crystal & symmetry & system & functional & theoretical minimum direct band gap [eV] & measured \\
\hline
MgTe & F-43m & - & GGA-PBE & 2.329 & band gap 3.6 eV \\
ordered Mo₀.₅W₀.₅O₃ & Amm2 & -1.6% (001) biaxial strain & GGA-PBEsol & 1.563 & - \\
cubic Rb₂S & - & uniaxial strain ε = +1.5% along [001] & HSE06@PBE & 3.257 & - \\
AlH₃ & R-3c & under 10 GPa pressure & revPBE+D3(BJ) & 3.653 & AlH3 (R-3c) at ambient pressure: optical gap 3.72 eV (powder, UV-vis diffuse reflectance absorption edge) \\